Calculated properties

PBEsol predicts that NbSn3S8 [P-3m1, no. 164] (remark: doubtful: it includes the strain energy of another functional's geometry) has a formation energy of -0.55 eV atom⁻¹.
r2SCAN predicts that AgHg2PdF8 [P2/m] has a net magnetic moment μ of 0.00 μB/atom.
r2SCAN+SOC gives conduction electrons in Na2Sb2(C2O4)F6 [C2/c, no. 15] (remark: The electrons are so heavy that they may hop rather than move in bands, which the calculation assumes) a Seebeck coefficient S at T = 300 K and doping concentration 1e+18 cm⁻³ of -699 μV K⁻¹, a Seebeck coefficient S at T = 300 K and doping concentration 1e+19 cm⁻³ of -500 μV K⁻¹, a Seebeck coefficient S at T = 300 K and doping concentration 1e+20 cm⁻³ of -302 μV K⁻¹ and a Seebeck coefficient S at T = 300 K and doping concentration 1e+21 cm⁻³ of -105 μV K⁻¹.
r2SCAN with HSE06 band edges gives carbon replacing oxygen in BaAu2O4 [I4_1/a, no. 88] (remark: further charges may be stable) a number of unpaired electrons per defect of charge 0 of 0.00, a number of unpaired electrons per defect of charge -1 of 1 and a number of unpaired electrons per defect of charge -2 of 0.00.
r2SCAN+U gives Cs2InPuCl6 [P2_1/c, no. 14] a net magnetic moment μ of 0.50 μB/atom.
PET-OMAD-S (machine-learned potential) gives In3AlAs2SbP [Cm, no. 8] a polycrystalline shear modulus in the Voigt-Reuss-Hill approximation of 25.56 GPa, a polycrystalline Young's modulus (Hill) of 66.49 GPa, a highest phonon frequency at q = 0 for the cell used in the calculation of 361.0 cm^-1, an enthalpy of mixing ΔH_mix from the Cmm2 end members In3AlAs2Sb2 and In3AlAs2P2 of 13.56 meV atom⁻¹, a Poisson's ratio (Voigt–Reuss–Hill average) of 0.301 and an empirically predicted hardness HV of 3.860 GPa.
MS-B86bl predicts that Sr4Zn8SnGeSi6 [I-42m] has an average DOS within approximately ±0.4 eV of the Fermi level of 0.180 states/eV per atom.
r2SCAN predicts that ScZrPd14 [P4/mmm, no. 123] has an ε2 at 0.5 eV excluding the intraband (Drude) term of 93, an ε2 at 0.75 eV excluding the intraband (Drude) term of 54, an ε2 at 1 eV excluding the intraband (Drude) term of 40, an ε2 at 1.25 eV excluding the intraband (Drude) term of 28, an ε2 at 1.5 eV excluding the intraband (Drude) term of 20 and an ε2 at 2 eV excluding the intraband (Drude) term of 24.
r2SCAN predicts that Sc6Ir5Pt [Cmmm, no. 65] has a free-carrier plasma frequency of 4.44 eV, a √⟨v_F²⟩ of 5.87 ×10⁵ m/s, a λ × ρ0 of 16.2 ×10⁻¹⁶ Ω m², an ωp,min of 3.04 eV, a largest principal plasma frequency of 5.05 eV and an electrical resistivity times electron mean free path (ρ·λ) for transport along the best axis of 12.7 ×10⁻¹⁶ Ω m².
PET-MAD-S 1.6 (machine-learned potential) predicts that Rb2NaAsBr2Cl4 [I4/mmm, no. 139] has a lowest zone-center optical phonon frequency (negative if imaginary) of -42.99 cm^-1.
r2SCAN gives a neutral scandium vacancy in half-Heusler ScNiSb [F-43m, no. 216] (scandium chemical potential at its upper limit) a formation energy of 3.50 eV.
PBEsol gives RaSrBiAsO6 [R3, no. 146] a lowest zone-center optical phonon frequency (negative if imaginary) of 48.17 cm^-1.
LDA gives In substituting for Ge in Li2BaCd2Ge2 [R-3m] (1 in 8) (remark: doubtful: it includes the strain energy of another functional's geometry) a substitution energy E_sub of 0.67 eV.
r2SCAN+rVV10 with HSE06 band edges gives the hexagonal AlN (10-10)/monoclinic BiVO4 (11-1) heterojunction, lattice match 4 a valence-band offset (AlN minus BiVO4) of 0.357 eV and a conduction-band offset (AlN minus BiVO4) of 2.86 eV.
r2SCAN with HSE06 band edges predicts that Li on Ca's site in Sr3CaO4 [Cmmm] has a free-to-bound emission linewidth at 300 K (electron capture in charge state 0) of 0.52 eV.
r2SCAN gives NbFeP [Pnma, no. 62] a Drude plasma frequency in the a direction of 1.6 eV, an ωp (E ∥ b) of 2.0 eV and a c-axis plasma frequency of 1.8 eV.
r2SCAN gives Li2AgNpS4 [P2/m, no. 10] a magnetization of 0.15 T and a spin polarization P at the Fermi energy of 58 %.
r2SCAN predicts that Sc2InGa [P4/mmm, no. 123] has a zz component of the Sc electric-field-gradient tensor in its principal axis system of 0.51 ×10²¹ V/m², an asymmetry parameter of the electric field gradient at Sc of 0.00, a magnitude of CQ(Sc) of 2.69 MHz, a highest ν_NQR(Sc) of 0.576 MHz, a zz component of the In electric-field-gradient tensor in its principal axis system of -11.6 ×10²¹ V/m² and an asymmetry parameter of the electric field gradient at In of 0.00.
r2SCAN+rVV10 gives K6Br5 [C2/m, no. 12] a number of electrons outside the atoms per formula unit of 0.53.
r2SCAN predicts that AgSnGeS4 [Imma] has a cell volume per atom of 21.7 Å³/atom.
HSE06 gives InGa3Sb4 [Pm, no. 6] a formation energy of -0.22 eV atom⁻¹.
r2SCAN predicts that LaMg8Ni4 [I4/mmm, no. 139] has a formation energy of -0.08 eV atom⁻¹.
r2SCAN gives TiFe4Ga3 [Pmmm, no. 47] an ε2 at 0.5 eV excluding the intraband (Drude) term of 62, an ε2 at 0.75 eV excluding the intraband (Drude) term of 52, an ε2 at 1 eV excluding the intraband (Drude) term of 47, an ε2 at 1.25 eV excluding the intraband (Drude) term of 37, an ε2 at 1.5 eV excluding the intraband (Drude) term of 30 and an ε2 at 2 eV excluding the intraband (Drude) term of 18.
r2SCAN+rVV10 predicts that C11H7N5 [Cc, no. 9] has a C44 of 1.8 GPa, a C55 of 2.1 GPa, a C66 of 4.8 GPa, a C15 of 1.0 GPa, a C25 of 1.1 GPa and a C35 of 0.2 GPa.
r2SCAN predicts that YSc3 [Imm2, no. 44] has an ε2 at 0.5 eV excluding the intraband (Drude) term of 28, an ε2 at 0.75 eV excluding the intraband (Drude) term of 29, an ε2 at 1 eV excluding the intraband (Drude) term of 26, an ε2 at 1.25 eV excluding the intraband (Drude) term of 25, an ε2 at 1.5 eV excluding the intraband (Drude) term of 21 and an ε2 at 2 eV excluding the intraband (Drude) term of 20.
Experimentally, Ba2BiNbO6 (double perovskite, R-3) has a band gap of 2.8 eV (film, 300 K, UV-vis-NIR absorption). r2SCAN+rVV10 predicts that Ba2BiNbO6 [C2/m, no. 12] has a calculated energy gap of 2.32 eV.
r2SCAN gives YMnRhGe2 [I-4m2, no. 119] a formation energy of -0.81 eV atom⁻¹.
r2SCAN+rVV10 shifted to the HSE06 gap predicts that C12H9ClN2O [P-1] has a long-wavelength limit of the optical refractive index n∞ of 1.85, an electronic part of the relative permittivity (εel) of 3.43, a refractive index at 589 nm of 1.92, a static electronic birefringence of 0.591, a Δn(589 nm) of 0.699 and an Abbe number of 15.
r2SCAN+rVV10 gives La4P2SeBr [P2/m, no. 10] a formation energy of -1.99 eV atom⁻¹.
In the lab, LiNbO3 (R3c) shows a volume of 10.62 Å³/atom (diffraction). HSE06 gives rhombohedral LiNbO3 [R3c, no. 161] a cell volume per atom of 10.5 Å³/atom.
HSE06 gives interstitial bromine (Br_{i}) diffusion in GaSb (q=+1) (remark: The final single points moved r2SCAN's barrier by -0.14 eV, so it depends on the k-points, or on which electronic state a run finds) a migration barrier in all three dimensions of 1.22 eV.
r2SCAN predicts that YMg2Co [P-1, no. 2] has an average Y Bader charge of 1.34 e, an average Mg Bader charge of 0.72 e and an average Co Bader charge of -2.67 e.